Computed values

| Formula | Space group | System | Method | Shear modulus [GPa] | Young's modulus [GPa] | lab value |
|---|---|---|---|---|---|---|
| CsS2Sm | P6_3/mmc | - | r²SCAN+rVV10 | 27 | 67 | - |
| P2Th | Pnma | - | r²SCAN | 59 | 149 | - |
| CdEuSi | P-62m | - | r²SCAN | 37.9 | 93 | - |
| MnN3V2 | P-62m | nonmagnetic calculation | r²SCAN | 232 | 573 | - |
| BIr2Tm | P6_222 | - | PBE | 28.6 | 82 | - |
| AlBe4Fe | F-43m | - | PBE | 133 | 309 | - |
| B2 FeRh | Pm-3m | - | r²SCAN | 86 | 229 | Young's modulus 170 GPa (measured Young's modulus) |
| Er2Ir3Si5 | Ibam | - | PBE | 62 | 166 | - |
| AgBiSe2 | P63mc | - | r²SCAN+rVV10 | 15 | 41 | - |
| KPF6 | R-3 | - | r²SCAN+rVV10 | 14 | 37 | - |
| Hf2In8Rh | P4/mmm | - | r²SCAN | 28.9 | 78 | - |
| Fe2P2U | I4/mmm | - | r²SCAN | 86.7 | 215 | - |
| La4O15SrTi4 | P3c1 | - | r²SCAN | 79 | 204 | - |
| GdTaOs2 | Fm-3m | - | r²SCAN | 83 | 221 | - |
| IrLaPtSi2 | P4/nmm | - | r²SCAN | 87 | 221 | - |
| CuMnSb2Zn2 | P-4m2 | - | r²SCAN | 36 | 92 | - |
| AuKS | Cmcm | - | r²SCAN | 8 | 22 | - |
| CuLaMg | P-62m | - | r²SCAN | 15 | 42 | - |
| cubic FOY | F-43m | - | r²SCAN | 74 | 192 | - |
| stannite-type CoCu2S4Sn | - | - | r²SCAN | 32 | 86 | Young's modulus 58.9 GPa (polycrystal, 97% dense, from ultrasonic speeds of sound) |
| NiScSi2Yb | C2/m | - | r²SCAN | 67.4 | 166 | - |
| Bi5Dy3Ti | Pbcm | - | r²SCAN+rVV10 | 24 | 64 | - |
| As3CsZn4 | P4/mmm | - | r²SCAN | 24 | 59 | - |
| Nb4N3 | Pm-3m | - | PBE | 156 | 396 | - |
| Sc2Ni3B6 | Cmmm | - | PBE | 136 | 332 | - |
| Hf2SZr | R3m | - | r²SCAN | 69 | 175 | - |
| HfMoSi | Pnma | - | r²SCAN | 113 | 285 | - |
| Bi5Sm3Ti | P6_3/mcm | - | r²SCAN+rVV10 | 31 | 81 | - |
| BBeNi | Pnma | - | r²SCAN | 98 | 257 | - |
| As2Cr3O2Sr2 | I4/mmm | - | r²SCAN+rVV10 | 59 | 142 | - |
| Gd4N2Se3 | C2/m | - | r²SCAN | 38 | 96 | - |
| CTaW | P2_12_12 | nonmagnetic calculation | r²SCAN | 170 | 434 | - |